Calculated properties

With LDA, we obtain for Pb3SeTe2 (P-3m1) a calculated band gap of 0.38 eV.
With HSE06 + spin-orbit coupling, we obtain for holes in MgGa2SnAs4 (I-42m) a Seebeck coefficient at 300 K (doping 1e+18 per cm³) of 448 μV/K, a Seebeck coefficient at 300 K (doping 1e+19 per cm³) of 261 μV/K, a Seebeck coefficient at 300 K (doping 1e+20 per cm³) of 110 μV/K and a Seebeck coefficient at 300 K (doping 1e+21 per cm³) of 42 μV/K.
Calculations on TlHoS2 (R-3m) with r2SCAN + spin-orbit coupling yield a undoped Seebeck coefficient (a, 900 K) of 175 μV/K and a undoped Seebeck coefficient (c, 900 K) of 539 μV/K.
With r²SCAN, we obtain for ζ-diniobium pentoxide a thermal expansion at 300 K (a) of 2.9 ppm/K, a thermal expansion at 300 K (b) of 2.1 ppm/K and a thermal expansion at 300 K (c) of 3.4 ppm/K. Measurements on Nb2O5 (phase not stated) find a linear thermal expansion coefficient of 0 10⁻⁶/K (300 to 473 K) and a linear thermal expansion coefficient of 5.8856 10⁻⁶/K (along c, 298 to 1073 K, from lattice parameter fit, monoclinic cell).
Calculations on La2AuSe (Cmcm) with r2SCAN+rVV10 yield an interband ε2 (0.5 eV) of 46, an interband ε2 (0.75 eV) of 39, an interband ε2 (1 eV) of 25, an interband ε2 (1.25 eV) of 17, an interband ε2 (1.5 eV) of 15 and an interband ε2 (2 eV) of 5.8.
Calculations on electrons in brownmillerite Sr2In2O5 with r2SCAN + spin-orbit coupling yield a highest power factor over relaxation time (300 K) of 2.3 ×10¹⁰ W/(m K² s), a highest power factor over relaxation time (600 K) of 6.4 ×10¹⁰ W/(m K² s) and a highest power factor over relaxation time (900 K) of 11 ×10¹⁰ W/(m K² s).
With HSE06, we obtain for substitutional C on the Se site (C_Se) in zinc-blende ZnSe (1 in every 16 substituted) a calculated widest gap near the Fermi level of 2.214 eV and a calculated gap between filled and empty levels of 0.000 eV. In experiments on undoped ZnSe (F-43m), the band gap is 2.58 eV (298 K).
Calculations on cesium hexafluororhenate(IV) (Cs2ReF6) (P-3m1) (under biaxial strain of -1.5% in the (0001) plane) with r²SCAN yield a strain normal to the (0001) plane of 1.801 %.
With WC, we obtain for RbPbRhF6 (F-43m) a hole mass (harmonic mean over directions) of 5.237 m_e.
Calculations on FeCoAl12 (Amm2) with r²SCAN yield an interband ε2 (0.5 eV) of 95, an interband ε2 (0.75 eV) of 60, an interband ε2 (1 eV) of 49, an interband ε2 (1.25 eV) of 49, an interband ε2 (1.5 eV) of 51 and an interband ε2 (2 eV) of 40.
Calculations on Rb3Tl2PuO6 (C2/m) with HSE06 yield a calculated least direct gap of 2.92 eV.
Calculations on HfSiSe (P4/nmm) with r²SCAN yield a volume of 19.2 Å³/atom. When it is measured, the volume is 18.27 Å³/atom (diffraction).
Calculations on BaSeF (C2/m) with r2SCAN+rVV10 yield a vibrational free energy (50 K) of 27 meV/atom, a vibrational free energy (100 K) of 21 meV/atom, a vibrational free energy (200 K) of -1 meV/atom, a vibrational free energy (298 K) of -35 meV/atom, a vibrational free energy (600 K) of -183 meV/atom and a vibrational free energy (1000 K) of -438 meV/atom.
With r2SCAN+rVV10 with HSE06 band edges, we obtain for F on Se's site in ScPSe3S (P-1) (site 2i at 0.12 0.54 0.79) a transition level above valence band (+1/0) of 1.02 eV, a transition level below conduction band (+1/0) of 0.98 eV, a transition level above valence band (0/-1) of 1.12 eV and a transition level below conduction band (0/-1) of 0.88 eV.
With HSE06+D3, we obtain for alpha-ruthenocene (C10H10Ru) a longest distance from Ru to its first shell of neighbours of 2.179 Å.
With r2SCAN and HSE06, we obtain for BaMn2O4(O2)2 (Fddd) a static dielectric constant of 11.3.